Within r2SCAN+rVV10, Na₂SnBr₅ (Cmcm) is found to have an atomic volume of 33.1 Å³ per atom.
Within r2SCAN, BaInGe (P6₃/mmc) is found to have a ⟨q_Bader⟩(Ba) of 1.23 e, a ⟨q_Bader⟩(In) of -0.22 e and a ⟨q_Bader⟩(Ge) of -1.00 e.
Within r2SCAN, La₂CuGa₁₀ (I4/mmm) is found to have a number of 5d electrons per lanthanum atom in filled states of 2.1, an occupied La 5d band centre relative to E_F of -3.01 eV, a number of 4f electrons per lanthanum atom in filled states of 0.2, an occupied La 4f band centre relative to E_F of -1.54 eV, a number of 3d electrons per copper atom in filled states of 9.7 and an occupied Cu 3d band centre relative to E_F of -3.97 eV.
Within r2SCAN, La2ZnAl (P4/mmm) is found to have an EFG tensor eigenvalue V_zz for La of -3.24 ×10²¹ V/m², an asymmetry parameter of the electric field gradient at La of 0.00, an unsigned quadrupole coupling constant (QCC) of La of 16.2 MHz, a La NQR frequency ν_NQR (highest line) of 3.46 MHz, an EFG tensor eigenvalue V_zz for Zn of 0.64 ×10²¹ V/m² and an asymmetry parameter of the electric field gradient at Zn of 0.00.
Within r2SCAN, the (001) surface of Li2AgAsS4 (I-42m) is found to have a specific surface energy of 0.44 J m-2.
Within r2SCAN, a ScPtBe(021) slab (Cmcm) is found to have a specific surface energy of 1.64 J m-2.
Within r2SCAN and r2SCAN+rVV10, 3R-MoSeS (R3m) is found to have an ε_s of 12.9.
Pd₄Pt₃Ga (C2/m) was studied in r2SCAN, where its interband ε_2 at 0.5 eV equals 120, its interband ε_2 at 0.75 eV equals 65, its interband ε_2 at 1 eV equals 45, its interband ε_2 at 1.25 eV equals 37, its interband ε_2 at 1.5 eV equals 29 and its interband ε_2 at 2 eV equals 19.
Within r2SCAN, Bi₂Ge₂O₇ (C2/m) is found to have a K of 57.6 GPa.
Within HSE06 + spin-orbit coupling, conduction electrons in LaY₂ScSe₆ (R3) is found to have a (PF/τ)_max (300 K) of 22 ×10¹⁰ W/(m K² s), a (PF/τ)_max (600 K) of 42 ×10¹⁰ W/(m K² s) and a (PF/τ)_max (900 K) of 51 ×10¹⁰ W/(m K² s).
Within r2SCAN, Sr₅Zn₄ (C2/m) is found to have a convex hull distance ΔE_hull of 29 meV/atom, a cohesion energy of 1.80 eV/atom and a crystallographic density D_x of 3.76 g/cm³.
Within LDA (VWN), SnZr₂S₃Se₃ (R3) (remark: doubtful: the gap is so narrow that the bands may be crossed or inverted) is found to have a calculated VBM–CBM gap of 0.14 eV.
Within PBEsol, SrIr2B2 (Fddd) (+1.5% biaxial strain in the (001) plane) is found to have an atomic volume of 15.3 Å³ per atom. Experiment gives unstrained SrIr2B2 (Fddd) a volume of 15.19 Å³/atom (diffraction).
CdPt₅Pd₂ (I4/mmm) ([001]–[100] shear strain: +5.4%) was studied in LDA, where its density of states N(E) averaged over approximately E_F ± 0.2 eV equals 1.170 states/eV per atom.
Within PBEsol, CoNiAl2 (P4/mmm) is found to have an atomic volume of 11.5 Å³ per atom.
Within r2SCAN + spin-orbit coupling, FrClF₄ (Immm) is found to have a spin splitting of the valence band of 0.00 meV, a linear-in-k valence-band spin-splitting parameter of 0.00 eV Å, a conduction-band spin splitting of 0.00 meV and a SOC-induced spin-splitting parameter α (conduction band) of 0.00 eV Å.
Y₂Cr₃O₁₂ (Fddd) was studied in r2SCAN+U (remark: without LO-TO splitting), where its top zone-centre optical mode equals 1024 cm-1.
Within r2SCAN+rVV10, Ba₃TiAs₄ (Pnma) is found to have an EFG tensor eigenvalue V_zz for Ti of -1.73 ×10²¹ V/m², an asymmetry parameter of the electric field gradient at Ti of 0.55, an unsigned quadrupole coupling constant (QCC) of Ti of 10.4 MHz and a Ti NQR frequency ν_NQR (highest line) of 2.15 MHz.
SrAs₂O₆ (P-31m) was studied in r2SCAN + spin-orbit coupling, where its spin splitting of the valence band equals 0.00 meV, its linear-in-k valence-band spin-splitting parameter equals 0.00 eV Å, its conduction-band spin splitting equals 0.00 meV and its SOC-induced spin-splitting parameter α (conduction band) equals 0.00 eV Å.
Within r2SCAN+U, Cu₃O₄ (Pm-3n) is found to have a crystallographic density D_x of 5.80 g/cm³, a decomposition energy (negative if stable) of 256 meV/atom and a total density of states (TDOS) at E_F of 0.33 per eV per atom.
Li4Ni2OF7 (Cm) was studied in r2SCAN+U, where its ΔE to next VB (same spin) equals 0.22 eV.
Zr₈O₂N₃ (C2/m) was studied in r2SCAN, with independent particles, where its film k at 365 nm equals 2.18 and its film refractive index at 365 nm equals 2.43.
Within r2SCAN, VMoSb₄ (Cm) is found to have a bulk modulus K of 92 GPa.
Mn₂GeSe₄ olivine was studied in r2SCAN shifted to the HSE06 gap, where its n_∞ equals 2.75, its high-frequency dielectric constant equals 7.56, its n at 589 nm equals 3.18, its double refraction at long wavelengths equals 0.201, its birefringence Δn at 589 nm equals 0.410 and its energy at which direct absorption first reaches 1 per micrometre equals 1.88 eV.